DFT results

Compound; Space group; Functional; Estimated ΔE_Stokes(Ce³⁺) [eV]; Estimated FWHM of each of the two Ce³⁺ emission bands at room temperature [meV]
Tl3GdI6; C2; an estimate of Ce³⁺'s light (PBEsol ΔSCF and a learned potential's force constants); 0.15; 146
CaMg(CO3)2; P-4n2; an estimate of Ce³⁺'s light (PBEsol ΔSCF and a learned potential's force constants); 0.17; 184